Computed values

With PBEsol+DMFT at 600 K with a fixed double counting, we obtain for FeGeSi (P4/nmm) (double counting: fixed, bands: pbesol, kelvin: 600) a magnetic ions' share of the states at the poorer edge of the gap by DMFT, taken as 0 if there is no gap or a wide band sets it of 0.00 % and an electronic heat capacity coefficient by DMFT of 3.6 mJ/(mol K²).
With PBEsol+DMFT, we obtain for Pd4NiPt (P1) an electronic heat capacity coefficient γ of 35.430 mJ/(mol K²).
With r2SCAN, we obtain for SrAuAs (P63/mmc) an energy above hull of 0.0 meV/atom, a cohesive energy of 3.76 eV/atom, a states at Fermi level of 0.03 per eV per atom, an unenhanced Sommerfeld coefficient of 0.24 mJ/(mol K²), a density of 8.03 g/cm³ and a formation energy with spin-orbit coupling of -1.068 eV/atom.
With PBEsol+DMFT, we obtain for tetragonal CoInMgZr (#131) an electronic heat capacity coefficient γ of 10.160 mJ/(mol K²).
Calculations on monoclinic BaCa2Sr6 (#12) with r2SCAN yield an energy above hull of 27 meV/atom, a cohesive energy of 1.87 eV/atom, a states at Fermi level of 0.85 per eV per atom, an unenhanced Sommerfeld coefficient of 18.00 mJ/(mol K²) and a density of 2.51 g/cm³.
Calculations on tetragonal As2Cr2Eu (#139) with r2SCAN yield an energy above hull of 0.0 meV/atom, a cohesive energy of 3.70 eV/atom, a states at Fermi level of 0.69 per eV per atom, an unenhanced Sommerfeld coefficient of 8.15 mJ/(mol K²) and a density of 6.75 g/cm³.
With PBEsol+DMFT, we obtain for rhombohedral Al2NiRu4W (#166) (-1.2% biaxial strain in the (10-10) plane) an electronic heat capacity coefficient γ of 15.744 mJ/(mol K²).
With r2SCAN, we obtain for orthorhombic AuEr (#63) (remark: 4f levels left out) an energy above hull of 0.0 meV/atom, a states at Fermi level of 0.65 per eV per atom, an unenhanced Sommerfeld coefficient of 3.08 mJ/(mol K²), a density of 13.25 g/cm³ and a formation energy with spin-orbit coupling of -1.009 eV/atom.
Calculations on tetragonal Au2RhSc (#139) with PBEsol+DMFT yield an electronic heat capacity coefficient γ of 2.772 mJ/(mol K²).
With r2SCAN, we obtain for monoclinic O4TaTm (#13) a vibrational entropy (50 K) of 8.4 J/(mol K), a vibrational entropy (100 K) of 31.8 J/(mol K), a vibrational entropy (200 K) of 79.8 J/(mol K), a vibrational entropy (298 K) of 120.0 J/(mol K), a vibrational entropy (600 K) of 209.4 J/(mol K) and a vibrational entropy (1000 K) of 282.0 J/(mol K).
With r2SCAN+U, quasi-harmonic to first order, at constant pressure, with the electrons' part, if any, we obtain for triclinic LaNiO4 (#2) a heat capacity at constant pressure at 300 K by r2SCAN+U of 116.4 J/(mol K).
With r2SCAN+U, we obtain for triclinic Rb2Ni(H2P2O7)2·2H2O (#2) an isochoric heat capacity (50 K) of 102 J/(mol K), an isochoric heat capacity (100 K) of 198 J/(mol K), an isochoric heat capacity (200 K) of 332 J/(mol K), an isochoric heat capacity (298 K) of 425 J/(mol K), an isochoric heat capacity (600 K) of 586 J/(mol K) and an isochoric heat capacity (1000 K) of 670 J/(mol K).
Calculations on the (100) surface of HfCo4As2 (P42/mnm) (3.5 Å film) with PBEsol+DMFT yield an electronic heat capacity coefficient γ of 121.31 mJ/(mol K²).
With r2SCAN+rVV10, we obtain for orthorhombic Ba2MnSe4 (#62) an energy above hull of 84 meV/atom, a cohesive energy of 4.27 eV/atom, a states at Fermi level of 0.28 per eV per atom, an unenhanced Sommerfeld coefficient of 4.62 mJ/(mol K²) and a density of 5.32 g/cm³.
Calculations on tetragonal RhRuTi2 (#123) with r2SCAN yield an energy above hull of 22 meV/atom, a cohesive energy of 6.08 eV/atom, a states at Fermi level of 0.69 per eV per atom, an unenhanced Sommerfeld coefficient of 6.48 mJ/(mol K²) and a density of 8.55 g/cm³.
Calculations on a-SiLaOxNy (Si:La = 93:7, O:N = 37:63) with r2SCAN+rVV10 (remark: a learned potential made the glass) yield a vibrational entropy at 300 K of 1.43 k_B per atom and a zero-point energy of 106 meV/atom.
With r2SCAN, we obtain for orthorhombic Mo3Ti3V2 (#71) an energy above hull of 60 meV/atom, a cohesive energy of 5.08 eV/atom, a states at Fermi level of 1.31 per eV per atom, an unenhanced Sommerfeld coefficient of 24.72 mJ/(mol K²) and a density of 7.24 g/cm³.
With PBEsol+DMFT, we obtain for hexagonal GeNiSc (#186) (on the lattice of ScNiSn) an electronic heat capacity coefficient γ of 9.972 mJ/(mol K²).
Calculations on rhombohedral BiGaSn2 (#160) with r2SCAN+rVV10 yield an energy above hull of 128 meV/atom, a cohesive energy of 3.00 eV/atom, a states at Fermi level of 0.43 per eV per atom, an unenhanced Sommerfeld coefficient of 4.08 mJ/(mol K²), a density of 7.81 g/cm³ and a formation energy with spin-orbit coupling of 0.130 eV/atom.
With r2SCAN, we obtain for orthorhombic NbRh5Zr6 (#71) an energy above hull of 41 meV/atom, a cohesive energy of 6.34 eV/atom, a states at Fermi level of 0.74 per eV per atom, an unenhanced Sommerfeld coefficient of 21.0 mJ/(mol K²) and a density of 8.92 g/cm³.
Calculations on rhombohedral Ga (#166) with PET-MAD, harmonic, on a structure that the potential relaxed and DFT didn't yield a ratio of the lowest phonon gap's upper edge to its lower (1 if there is no gap) by a learned potential of 1, a zero-point energy by a learned potential of 22.2 meV per atom and a vibrational entropy at 298 K by a learned potential of 42.5 J/(mol K). As measured, Ga (α, orthorhombic, Cmce) has a standard entropy of 40.88 J/(mol K) (298 K).
With r2SCAN, we obtain for orthorhombic Ni6RhV (#38) an energy above hull of 83 meV/atom, a cohesive energy of 4.82 eV/atom, a states at Fermi level of 1.23 per eV per atom, an unenhanced Sommerfeld coefficient of 23.28 mJ/(mol K²) and a density of 9.37 g/cm³.
With r2SCAN, we obtain for rhombohedral CoNi2Sn4 (#166) an energy above hull of 58 meV/atom, a cohesive energy of 3.93 eV/atom, a states at Fermi level of 0.42 per eV per atom, an unenhanced Sommerfeld coefficient of 6.93 mJ/(mol K²), a density of 8.40 g/cm³ and a formation energy with spin-orbit coupling of -0.059 eV/atom.
With PBEsol+DMFT, we obtain for B35 FeGe (-3% biaxial strain in the (10-10) plane) an electronic heat capacity coefficient γ of 29.60 mJ/(mol K²). When FeGe (P213) is measured, the Sommerfeld coefficient is 10.6 mJ/(mol K²) (at low temperatures, from the heat capacity, on single crystals).